Computed values

HSE06 run on triclinic C18H18Cl2O [P-1] finished: calculated E_gap = 5.11 eV
HSE06 run on Ruddlesden–Popper Sr3Ru2O7 [I4/mmm] finished: calculated E_gap = 0.00 eV
r2SCAN+rVV10 run on trigonal Cd5O4(OH)2 [P-3m1] finished: calculated E_gap = 0.51 eV
HSE06 run on tetragonal Ta5Cr4Al [P4/mmm] finished: calculated E_gap = 0.00 eV
r²SCAN run on tetragonal Am2Pd3AuSi4 [P-4m2] finished: calculated E_gap = 0.00 eV
r2SCAN+D4 run on monoclinic C4H10N2S4 [P2_1/c], at 6 GPa finished: calculated E_gap = 0.00 eV
DD-r2SCANH with spin-orbit coupling run on monoclinic Ba2BiV2O7(PO4) [P2_1/c] finished: calculated E_gap = 5.38 eV
HSE06 run on orthorhombic CaDyLuTa2WN6 [C222_1] (remark: 4f levels left out) finished: calculated E_gap = 0.76 eV
rVV10 run on hexagonal HfSe2 [P6_3mc] finished: calculated E_gap = 0.53 eV; vs expt.: HfSe2 (P-3m1): band gap 1.13 eV
GW (G0W0@PBEsol) run on Ga4Te3Se [Pm] (remark: doubtful: a single step from semilocal orbitals may not be sound here) finished: calculated E_gap = 0.22 eV
HISS run on Fe3GaAl2 [P4/mmm] finished: calculated E_gap = 0.00 eV
r²SCAN run on hexagonal YNi3Zn2 [P6/mmm] finished: calculated E_gap = 0.00 eV
HSE06 run on Zn2Ge2Sb3P [C2] finished: calculated E_gap = 0.76 eV
WC run on cubic Ru4Al3Ge [Im-3m] finished: calculated E_gap = 0.00 eV
evGW0@r2SCAN run on SnSi2 [I-4m2], +1% biaxial strain in the (001) plane finished: calculated E_gap = 0.68 eV
GW (G0W0@r2SCAN) run on rhombohedral FeAl(BO3)2 [R-3] finished: calculated E_gap = 4.07 eV
HSEsol run on rhombohedral Sc2ZrN2 (11-20) surface [R-3m], 6.4 Å film finished: calculated E_gap = 0.00 eV
HSE06 run on trigonal MgBe2P2 [P-3m1] finished: calculated E_gap = 1.29 eV
HSE06 run on trigonal PmGaTeO6 [P-31c] (remark: 4f levels left out) finished: calculated E_gap = 5.27 eV
optPBE-vdW run on cubic Mo2PtNiSi2 [F-43m] finished: calculated E_gap = 0.00 eV
PBEsol run on orthorhombic HfRhP [Pnma], +3% biaxial strain in the (001) plane, other dimensions held finished: calculated E_gap = 0.00 eV
HSE06 run on Sr3ZnRhO6 [R-3c] finished: calculated E_gap = 1.35 eV
HSE06 run on trigonal Zn4MnS5 [P3m1] finished: calculated E_gap = 3.12 eV
PBEsol run on hexagonal Ca2Pd3Sb (10-10) surface [P6_3/mmc], 9.7 Å film finished: calculated E_gap = 0.00 eV
HSE06 run on Cs3Ag(SeO4)2 [P-3m1] finished: calculated E_gap = 4.43 eV
HSE06 run on Sr2V2O4(SeO3)3 [P21/c] finished: calculated E_gap = 3.99 eV; vs expt.: band gap 2.96 eV (powder, UV-vis diffuse reflectance)
HSE06 run on ErRu3O9 [P-3m1] (remark: 4f levels left out) finished: calculated E_gap = 2.02 eV
r²SCAN run on hexagonal Ba5Au(PO4)3 [P6_3/m] finished: calculated E_gap = 2.66 eV
HSE06 run on orthorhombic LuNpPO [Pmc2_1] finished: calculated E_gap = 0.00 eV
optB88-vdW run on tetragonal Ir5CuAl4 [P4/mmm], -1% biaxial strain in the (001) plane finished: calculated E_gap = 0.00 eV
HSE06 run on trigonal CsKNaAs [P-3m1] finished: calculated E_gap = 0.90 eV
r²SCAN run on orthorhombic Mg2Cd3S3Se2 [Imm2], +0.5% uniaxial strain along [001] finished: calculated E_gap = 1.87 eV